r²SCAN gives Cu2V6O15 (space group P-1) a calculated band gap of 0.00 eV.
r²SCAN+rVV10 with HSE06 band edges predicts that substitutional O in gray Se has a zero phonon line (hole capture at charge -1) of 1.02 eV, a relaxation energy (hole capture at charge -1) of 0.47 eV, a mean phonon energy (hole capture at charge -1) of 9 meV, a lower bound on the Huang Rhys factor (hole capture at charge -1) of 55.1, a classical barrier to nonradiative capture (hole capture at charge -1) of 0.16 eV and an emission peak if radiative (hole capture at charge -1) of 0.55 eV.
r²SCAN gives trigonal Cr2 Se3 (space group P-31c) a mean phonon frequency (Cr) of 212 cm-1 and a mean phonon frequency (Se) of 153 cm-1.
HSE predicts that the orthorhombic Ba2 Mn1 S5 Sc1(010) surface (space group Cmc2_1) (outermost layer S, subsurface S and Mn, from the bulk band edges) has a surface electron affinity of 4.95 eV.
r²SCAN gives orthorhombic Al1 Cu1 Ni1 (space group Pnma) an interband ε2 (0.5 eV) of 46, an interband ε2 (0.75 eV) of 35, an interband ε2 (1 eV) of 26, an interband ε2 (1.25 eV) of 28, an interband ε2 (1.5 eV) of 20 and an interband ε2 (2 eV) of 16.
DFT-LDA predicts that Sb substituting for Cu in PtCu3 (space group Pm-3m) (1 in 24) has a density of states within about 0.4 eV of the Fermi level of 0.324 states/eV per atom.
r²SCAN with HSE06 band edges predicts that an Al dopant on a Si site in tetragonal SiS2 (space group I-42d) (remark: further charges may be stable) has a unpaired electrons (charge 0) of 1 and a unpaired electrons (charge -1) of 0.00.
r²SCAN gives trigonal C4 Hf1 Mo1 Si2 (space group P3m1) (+2% biaxial strain in the (0001) plane, other dimensions held) a lowest optical phonon at the zone centre (negative if imaginary) of 52.84 cm⁻¹.
r²SCAN predicts that orthorhombic Pd1 Pt1 Zn3 (space group Cmcm) has an interband ε2 (3 eV) of 7.1 and an interband ε2 (5 eV) of 7.7.
r²SCAN gives the Mössbauer hyperfine parameters of 193Ir in monoclinic Ba4 Ca1 Ir3 O12 (space group C2/m) a mean isomer shift against Ir metal of -0.21 mm/s.
r²SCAN gives half-Heusler HfRhBi (at 600 K) a frequency below which heat is carried (50%) of 57 cm-1 and a frequency below which heat is carried (90%) of 122 cm-1.
Meep, on r²SCAN predicts that rhombohedral Cu3 Ir13 Y8 (space group R-3m) has a contrast of the mask's dense lines of 94.8 % and a mask's difference in best focus between two pitches of 7.0 nm.
HSE gives tetragonal Ga1 K1 O2 (space group I-42d) a volume of 15.3 Å³ per atom. When Ga1 K1 O2 (Pbca) is measured, the volume is 15.07 Å³/atom (diffraction).
r²SCAN predicts that orthorhombic Ni3 Si2 (space group Pnma) has a states at the Fermi level per eV per atom of its element (Ni 3d) of 0.57 and a states at the Fermi level per eV per atom of its element (Si 3p) of 0.32.
r²SCAN gives orthorhombic Ge2 Ni3 (space group Pmma) a shear modulus of 82.9 GPa, a Young's modulus of 215 GPa, a Poisson ratio of 0.30, a density of 8.53 g/cm³, a hydrostatic bulk modulus of 175 GPa and a universal anisotropy index of 0.15.
r²SCAN gives rocksalt EuSe a volume of 28.7 Å³ per atom. Experiment gives it a volume of 29.66 Å³/atom (diffraction).